DFT results

Task: estimate the HSE06 result for LaInSn₂Br₈ (No. 10).
Answer: calculated energy band gap 2.43 eV

Task: estimate the r2SCAN result for LiZrPd (P4/nmm).
Answer: calculated energy band gap 0.00 eV

Task: estimate the HSE06 result for YTa₆Cl₁₈ (No. 148).
Answer: calculated energy band gap 0.62 eV

Task: estimate the HSE06 result for ScPt5S (P4/mmm).
Answer: calculated energy band gap 0.00 eV

Q: What does HSE06 give for rhombohedral alite (C3S)?
A: The calculated energy band gap is 5.29 eV.

Task: estimate the r2SCAN result for Y₂Pt₄MgGa (No. 164).
Answer: calculated energy band gap 0.00 eV

Q: What does vdW-DF3-opt2 give for NiPdTl₁₂ (No. 139)?
A: The calculated energy band gap is 0.00 eV.

Task: estimate the HSE06 result for K5IO6 (C2/m).
Answer: calculated energy band gap 3.55 eV

Task: estimate the HSE06 result for hafnium zirconate (No. 18).
Answer: calculated energy band gap 6.11 eV

Q: What does HSE06 give for KLiZn₃O₄ (No. 8)?
A: The calculated energy band gap is 3.35 eV.

Q: What does r2SCAN+rVV10 give for delafossite silver aluminium oxide (No. 166)?
A: The calculated energy band gap is 1.85 eV.
In the lab, it shows a band gap of 3.2 eV (3-layer polytype, powder, diffuse reflectance).

Task: estimate the HSE06 result for bismuthinite (bismuth trisulfide) (No. 62).
Answer: calculated energy band gap 1.98 eV
Measurements on Bi2S3 (Pnma) find a band gap of 1.3 eV (direct).

Q: What does evGW0@PBEsol give for CaGeSe₂ (No. 6)?
A: The calculated energy band gap is 1.04 eV.

Task: estimate the r2SCAN+U result for Ra₂CrPaO₆ (No. 225).
Answer: calculated energy band gap 2.86 eV

Q: What does HSE06 give for Ag₂CdGeS₄ (No. 33)?
A: The calculated energy band gap is 2.01 eV.
Experiment gives it a band gap of 2.32 eV (orthorhombic, Pna2_1).

Q: What does r2SCAN give for Sr₂MgPt₄Ga₃ (No. 115)?
A: The calculated energy band gap is 0.00 eV.